crystal & space group & system & theory & remark & result & experimental value \\
\hline
BaPt2GeBi & P21/m & - & r2SCAN & - & shear modulus of elasticity 26.8 GPa; E 73.1 GPa; Poisson's ratio (μ) 0.36; calculated density 11.4 g/cm^3; modulus of hydrostatic compression 88.3 GPa & - \\
KMn$_2$Cr$_3$Te$_8$ & C2/m & - & r2SCAN+rVV10 & - & average Bader volume per K atom 24.0 Å^3; average Bader volume per Mn atom 13.0 Å^3; average Bader volume per Cr atom 12.3 Å^3; average Bader volume per Te atom 36.5 Å^3 & - \\
Cu$_5$Al$_2$Te$_7$ & C2 & - & r2SCAN+rVV10 & - & principal EFG component V$_{zz}$ at the Al site 0.61 ×10²¹ V/m²; EFG asymmetry (Al) 0.27; magnitude of the Al quadrupole coupling constant 2.15 MHz; highest ν$_{NQR}$(Al) 0.637 MHz & - \\
rorisite (CaClF) & P4/nmm & - & r2SCAN & - & Ca c-axis RMS displacement at 298 K 0.108 Å; square root of the mean-square displacement (MSD) of Ca along an axis normal to c at 298 K 0.089 Å; Cl c-axis RMS displacement at 298 K 0.107 Å; square root of the mean-square displacement (MSD) of Cl along an axis normal to c at 298 K 0.107 Å; F c-axis RMS displacement at 298 K 0.107 Å; square root of the mean-square displacement (MSD) of F along an axis normal to c at 298 K 0.093 Å & - \\
Eu$_2$SiSe$_4$ & P2$_1$/m & - & r2SCAN+rVV10 & - & heat of formation -1.56 eV/atom & - \\
SrPbSn$_2$Br$_8$ & P2/m & - & r2SCAN+rVV10 & - & average volume per atom 35.6 Å³/atom & - \\
Ba$_2$Pt$_8$As & Amm2 & - & r2SCAN & - & Ba 5d PDOS at E$_F$ (states/eV/Ba atom) 0.14; Pt 5d PDOS at E$_F$ (states/eV/Pt atom) 0.47; As 4s PDOS at E$_F$ (states/eV/As atom) 0.043; As 4p PDOS at E$_F$ (states/eV/As atom) 0.26 & - \\
(110) L21 TiMn$_2$Ge surface & - & 6.1 Å film & PBEsol & doubtful & N(E) within ~0.2 eV of E$_F$ 0.838 states/eV per atom; DOS spin polarization near E$_F$ -41.91 %; maximum spin magnetic moment on a single atom 2.229 μB & - \\
CaNi$_4$Si$_2$ & I4/mcm & - & r2SCAN & - & heat of formation -0.51 eV/atom & - \\
Sr2RhPdAl6 & R-3m & - & r2SCAN & - & resistivity–mean free path product along the worst axis 30.9 ×10⁻¹⁶ Ω m² & - \\
S & I4/mmm & at 2 GPa & optPBE-vdW & without LO-TO splitting & top zone-centre optical mode 705 cm-1 & S (orthorhombic (rhombic), Fddd) at ambient pressure: highest zone-centre phonon 473 cm⁻¹ (polycrystal, 300 K, Raman-active Ag internal mode, Raman scattering) \\
Mg4HgS5 & R3m & - & r2SCAN+U, scaled to measurement & - & Mn²⁺ luminescence energy from r2SCAN+U 2.27 eV & - \\
Ca3ZnAl3 & C2/m & - & r2SCAN & - & N(E$_F$) 0.54 per eV per atom & - \\
α-quartz SiO$_2$ & P3$_2$21 & Ga-Ge pair (GaSi–GeSi) & r2SCAN & - & pairing energy for Ga$_{\mathrm{Si}}^{0}$ + Ge$_{\mathrm{Si}}^{0}$ -> (Ga$_{\mathrm{Si}}$-Ge$_{\mathrm{Si}}$)$^{0}$ (energy cost of separating the pair) 0.03 eV & - \\
TaNb$_3$Te$_8$ & P$\bar{6}$m2 & - & r2SCAN+rVV10 & - & N(E$_F$) 0.45 per eV per atom & - \\
skutterudite RhSb$_3$ & - & - & AM05 & - & average volume per atom 24.7 Å³/atom & volume 24.59 Å³/atom (diffraction) \\
SrLaIn$_2$ & Pmmm & - & r2SCAN & - & ε$_2$^inter(3 eV) 7.7; ε$_2$^inter(5 eV) 5.2 & - \\
CaAlTaO$_5$ & C2/c & Ta antisite on the Al site (TaAl) & r2SCAN with HSE06 band edges & further charges may be stable & E(2+/0) - E$_{VBM}$ 4.45 eV; E$_{CBM}$ - E(2+/0) 1.09 eV & - \\
Hf$_3$ZrSn$_2$ & P$\bar{4}$m2 & -1% biaxial strain in the (001) plane & r2SCAN & - & minimum optical phonon frequency ω$_{min}$ at the Γ point (imaginary modes negative) 63.67 cm-1 & - \\
K$_2$AgH$_3$ & Cmce & - & r2SCAN & - & band gap E$_g$ neglecting spin-orbit coupling (r2SCAN) 3.13 eV & - \\
monoclinic SiP$_2$O$_7$ & - & - & r2SCAN shifted to the HSE06 gap & - & refractive index n$_b$ at 589 nm 1.59; n (E ∥ c, λ = 589 nm) 1.60; n$_a$(589 nm) 1.61 & - \\
Rb2KBi2Cl9 & P321 & - & r2SCAN+rVV10 shifted to the HSE06 gap & - & photon energy at which the direct absorption coefficient reaches 1 μm⁻¹ 4.13 eV; calculated E$_{onset}$ − E$_g$ 0.04 eV; photon energy at which the direct absorption coefficient reaches 10 μm⁻¹ 4.35 eV; absorption coefficient at 589 nm from direct transitions 0.00 per μm; ideal solar cell efficiency for a 0.5 μm thick absorber with direct absorption only 0.0 % & - \\
Mg$_3$HgB$_6$O$_{13}$ & Cmm2 & - & a hybrid's calculation of manganese's light (HSE06 ΔSCF on r2SCAN+U's structure, scaled to measurement) & - & luminescence energy of divalent manganese 2.36 eV & - \\
C$_4$H$_6$N$_4$O & P2$_1$/c & - & r2SCAN+rVV10 shifted to the HSE06 gap & - & refractive index at 22° from [001] at a wavelength of 589 nm 1.52; refractive index at 589 nm for light polarized at 45° to a 1.96; refractive index n$_b$ at 589 nm 2.11 & - \\
CsYMgSe$_3$ & P2$_1$/m & - & r2SCAN+SOC & - & hole-band spin splitting 0.00 meV; VB spin-splitting coefficient α 0.00 eV Å; spin-splitting energy ΔE (CB) 0.00 meV; spin-splitting coefficient α$_{CB}$ 0.00 eV Å & - \\
MnAl2H5 & I4mm & - & r2SCAN shifted to the HSE06 gap & - & calculated E$_{onset}$ − E$_g$ 1.20 eV; photon energy at which the direct absorption coefficient reaches 10 μm⁻¹ 2.68 eV; absorption coefficient at 589 nm from direct transitions 0.00 per μm; ideal solar cell efficiency for a 0.5 μm thick absorber with direct absorption only 5.9 % & - \\
KLaSe$_2$ & P6$_3$/mmc & - & r2SCAN+rVV10 & - & energy above the convex hull 10 meV per atom; E$_{coh}$ 4.73 eV/atom; calculated density 4.36 g/cm^3 & - \\
SrLaAgS$_3$ & P2$_1$/m & - & r2SCAN+rVV10 & - & √⟨u_a²⟩ of Ag at 298 K 0.146 Å; root mean square displacement (RMSD) of Ag along the crystallographic b axis at 298 K 0.135 Å; Ag c-axis RMS displacement at 298 K 0.115 Å; √⟨u_a²⟩ of Sr at 298 K 0.101 Å; root mean square displacement (RMSD) of Sr along the crystallographic b axis at 298 K 0.096 Å; Sr c-axis RMS displacement at 298 K 0.098 Å & - \\
Ba(ClO$_3$)$_2$ & Fdd2 & - & diffusion Monte Carlo on cohesion (with LDA's fixed nodes) & - & DMC atomization energy per atom 3.00 eV/atom & - \\
HfRhPdCu & Pmmm & - & r2SCAN & - & Hf 5d PDOS at E$_F$ (states/eV/Hf atom) 0.29; Rh 4d PDOS at E$_F$ (states/eV/Rh atom) 0.053; Pd 4d PDOS at E$_F$ (states/eV/Pd atom) 0.035; Cu 3d PDOS at E$_F$ (states/eV/Cu atom) 0.056 & - \\
Al$_5$BN$_6$ & P31m & - & PET-OMat-S+D3(BJ) (machine-learned potential) & - & lattice thermal conductivity (κ$_{xx}$ + κ$_{yy}$ + κ$_{zz}$)/3 at room temperature 119.1 W m-1 K-1; κ$_L$ perpendicular to c at room temperature 115.1 W m-1 K-1; c-axis component of the lattice thermal conductivity tensor at room temperature 127.2 W m-1 K-1; κ$_l$,avg (300 K, no isotope scattering) 119.7 W m-1 K-1 & - \\
(110) TaPt surface & P4/mmm & 13.8 Å film & r2SCAN & - & work function Φ 4.51 eV & - \\